Computed values

Q: What does r2SCAN meta-GGA give for tetragonal GdLu5Al2C2 (space group No. 123)?
A: The density ρ is 8.56 g/cm^3, the E_compound − E_competing phases is 7 meV/atom, the E_coh per atom is 5.35 eV per atom and the density of states at the Fermi level is 0.11 per eV per atom.

In experiments on SnO2 (P42/mnm) at ambient pressure, the volume is 11.92 Å³/atom (diffraction).
Task: estimate the DFT-LDA result for cassiterite (tin dioxide) (at 6 GPa).
Answer: V/N 12 Å3/atom

Q: What does r2SCAN meta-GGA give for orthorhombic NbNS (space group No. 59)?
A: The density ρ is 4.28 g/cm^3 and the E_coh per atom is 5.76 eV per atom.

Task: estimate the PET-OMAD-S (machine-learned potential) result for ScAuGe (space group P63mc) (+1% biaxial strain in the (0001) plane, other dimensions held).
Answer: E(ε) − E(0) 3.469 meV/atom and avg. in-plane stress (+ = tension) 2.988 GPa

Task: estimate the r2SCAN meta-GGA result for tetragonal Ni2Cu2Be3Ge (space group No. 123).
Answer: V/N 10 Å3/atom

Task: estimate the GGA-PBEsol result for cubic Li (lithium) (space group No. 229) ((111)-plane biaxial strain: -2.25%, cell clamped out of plane).
Answer: mean nearest-neighbour distance 2.915 Å, shortest bond length from Li to its first coordination sphere 2.915 Å and first-shell Li bond distance (max.) 2.974 Å

When Ta2C (P-3m1) at ambient pressure is measured, the resistivity is 49 μΩ cm (293 K).
Task: estimate the r2SCAN meta-GGA result for α-tantalum hemicarbide (space group No. 164) (at 3 GPa).
Answer: ρph(300 K) in the ab plane 14.68 micro-ohm cm, ρc (phonon-limited, 300 K) 11.63 micro-ohm cm, λ 0.193 and electron mean free path (EMFP) at room temperature 18.28 nm

Task: estimate the GGA-PBE result for orthorhombic NaAlTe2 (space group No. 33).
Answer: total magnetic moment per atom 0.0 μ_B/atom

Task: estimate the r2SCAN meta-GGA result for hexagonal HoTaB4 (space group No. 191).
Answer: heat of formation -0.8 eV per atom

Q: What does r2SCAN meta-GGA give for cubic BaPtP (space group No. 198)?
A: The r2SCAN electron-phonon resistivity at room temperature in the lowest-resistivity direction is 136.07 micro-ohm cm.

Task: estimate the r2SCAN meta-GGA result for AgTaO3 (space group R-3c).
Answer: shear modulus G 74 GPa and Young's modulus 196 GPa

Q: What does GW (G₀W₀@PBE) give for tetragonal InGa2AlAs4 (space group No. 115) (same cell size and shape as InGa2AlP4)?
A: The calculated smallest valence-to-conduction band gap at the same k-point is 1.518 eV.